Task: estimate the DFT-r2SCAN result for a (101̄3)-oriented surface of trigonal Al₄Pr₃Si₆ [P3̄m1].
Answer: work function φ 3.54 eV

Task: estimate the r²SCAN+rVV10 result for monoclinic UCaRb₂Se₄ [P2/m].
Answer: electron effective mass along b 2.2 mₑ, electron effective mass along a direction 4° from [100] 2.8 mₑ and electron m* at 4° relative to the a–b plane normal 35 mₑ

Q: What does r²SCAN+U give for NbVO4 [C2221]?
A: The magnetic ordering (Curie) temperature is 127 K, the magnetic transition temperature (MFA) is 208 K, the TCW is 208 K, the width of the magnon spectrum is 102 meV, the spin wave stiffness D is 107 meV Å² and the A_exch is 1.2 pJ/m.

Q: What does DFT-HSE06 give for rhombohedral Ni₂Ba₂RbF₉ [R3m]?
A: The maximum magnitude of the atomic-sphere moment μ(Ni) is 1.74 μ_B.

Task: estimate the DFT-r2SCAN result for cubic Zn₁₁Ir₂ [I4̄3m].
Answer: average volume per atom 14.1 A^3/atom
As measured, it has a volume of 14.53 Å³/atom (diffraction).

Q: What does DFT-r2SCAN give for monoclinic LaCa₂SbO₆ [P2₁/c]?
A: The elastic modulus c44 is 55.9 GPa, the elastic modulus c55 is 55.6 GPa, the elastic modulus c66 is 68.1 GPa, the elastic modulus c15 is 3.6 GPa, the elastic modulus c25 is 22.0 GPa and the elastic modulus c35 is -18.5 GPa.

Task: estimate the r²SCAN+U result for tetragonal Ni₂EuP₂ [I4/mmm].
Answer: average spin moment ms per Eu site including the moments it induces 6.95 μ_B

Q: What does DFT-r2SCAN give for monoclinic lanthanum tantalate?
A: The enthalpy of formation is -3.52 eV atom⁻¹.

Q: What does r²SCAN shifted to the HSE06 gap give for cubic MgBaGe [P2₁3]?
A: The α at 589 nm (direct transitions only) is 42 per μm and the ideal PCE at 0.5 μm absorber thickness (direct transitions only) is 16.6 %.

Q: What does r²SCAN+rVV10 give for monoclinic C₄H₈N₁₀O₄ [P2₁/c]?
A: The density of states effective mass for electrons is 5.7 mₑ, the effective conduction band density of states (300 K) is 3.4e+20 per cm³, the gap to the next-higher conduction band is 0.00 eV, the hole DOS effective mass is 36 mₑ, the 300 K effective density of valence-band states NV is 5.4e+21 per cm³ and the energy spacing of the two uppermost valence bands is 0.00 eV.

Task: estimate the DFT-r2SCAN result for hexagonal Sc₅Te₃ [P6₃/mcm].
Answer: G 30.7 GPa, Young's modulus of elasticity 81.0 GPa, Poisson ratio 0.32, calculated density 5.54 g/cm³, bulk modulus B 74.4 GPa and elastic anisotropy index Aᵁ 0.71

Q: What does DFT-HSE06 give for wolframite-type indium niobate (+1.6% uniaxial strain along [100], other dimensions held)?
A: The computed band gap is 4.70 eV.

Task: estimate the DFT-r2SCAN result for monoclinic Au₂Mg₅ [C2/c].
Answer: ρλ product along the least favorable axis 21.8 ×10⁻¹⁶ Ω m²

Task: estimate the r²SCAN shifted to the HSE06 gap result for rhombohedral Cs₃B₁₂H₁₂Cl [R3̄m].
Answer: static index of refraction (electronic only) 1.75, optical dielectric constant 3.05, refractive index at a wavelength of 589 nm 1.77, birefringence in the long-wavelength limit 0.003, birefringence Δn at 589 nm 0.003 and Abbe number Vd 44

Q: What does DFT-r2SCAN give for orthorhombic FeGdB₄ [Pbam]?
A: The 5d orbital population per Gd atom (occupied states) is 2.1, the occupied Gd 5d band centre relative to EF is -4.22 eV, the 4f orbital population per Gd atom (occupied states) is 7.1, the occupied Gd 4f band centre relative to EF is -4.35 eV, the 3d orbital population per Fe atom (occupied states) is 6.7 and the occupied Fe 3d band centre relative to EF is -2.48 eV.

Q: What does DFT-r2SCAN give for cubic PuInF₆ [Fm3̄m]?
A: The density of states effective mass for electrons is 7.6 mₑ, the effective conduction band density of states (300 K) is 5.2e+20 per cm³, the energy offset of the next same-spin conduction band is 0.05 eV, the ΔE from CBM to opposite-spin CBM is 0.61 eV, the hole DOS effective mass is 35 mₑ and the 300 K effective density of valence-band states NV is 5.3e+21 per cm³.

Q: What does DFT-HSE06 give for CaNiCuSi2 [I-4m2]?
A: The elastic stiffness constant C33 is 178.8 GPa, the elastic stiffness constant C44 is 62.19 GPa, the isotropic Poisson ratio (VRH) is 0.267, the longitudinal wave speed cL in a polycrystal is 6.292 km s⁻¹, the aggregate shear-wave velocity VS is 3.548 km s⁻¹ and the Debye temperature from elastic constants is 469.3 K.

Task: estimate the DFT-HSE06 result for irarsite (IrAsS) [P2₁3].
Answer: magnetic moment 0.00 μB per atom

Task: estimate the r²SCAN with HSE06 band edges result for a magnesium vacancy in tetragonal SnMg₂GeP₄ [I4̄] (site 2a at 0 0 0, in the growth that favours it most).
Answer: formation energy E_f of the defect with charge +4 for a Fermi level at the top of the valence band 1.46 eV, formation energy E_f of the defect with charge +3 for a Fermi level at the top of the valence band 1.39 eV, formation energy E_f of the defect with charge +2 for a Fermi level at the top of the valence band 1.37 eV, formation energy E_f of the defect with charge +1 for a Fermi level at the top of the valence band 2.06 eV, formation energy E_f of the defect with charge -1 for a Fermi level at the top of the valence band 3.75 eV and formation energy E_f of the defect with charge -2 for a Fermi level at the top of the valence band 4.74 eV

Q: What does r²SCAN shifted to the HSE06 gap give for BiO2 [C2/c]?
A: The computed offset of the absorption onset above the band gap is 0.17 eV, the energy at which direct absorption first reaches 10 per micrometre is 2.94 eV, the α at 589 nm (direct transitions only) is 0.00 per μm and the ideal PCE at 0.5 μm absorber thickness (direct transitions only) is 11.2 %.

Q: What does DFT-HSE06 give for monoclinic Cu₆AgNi [P2/m] (at 5 GPa)?
A: The computed band gap is 0.00 eV.

Task: estimate the DFT-r2SCAN result for monoclinic Cd₄GeS₆ (cadmium thiogermanate) [Cc].
Answer: average volume per atom 23.8 A^3/atom
Experimentally, it has a volume of 23.06 Å³/atom (293 K, diffraction).

Task: estimate the r²SCAN + spin-orbit coupling result for conduction-band electrons in orthorhombic In₄As₃P [Pmm2] (remark: The undoped crystal's own electrons and holes change the coefficient by 10 μV/K or more up to 10¹⁸ per cm³ at 900 K, and the second set's often at heavier doping and lower temperature too. Those values hang on the gap, and on giving electrons and holes the same relaxation time. r2SCAN usually makes a gap too narrow. HSE06 gives these bands a gap of 0.59 eV).
Answer: thermopower at 600 K for a doping level of 1e+19 cm⁻³ -69 μV K⁻¹

Q: What does DFT-HSE06 give for Ga substituting for Sn in Fe2MnSnN [P4/mmm] (25% Ga) (remark: doubtful)?
A: The total spin moment ms of the cell is 28.76 μ_B.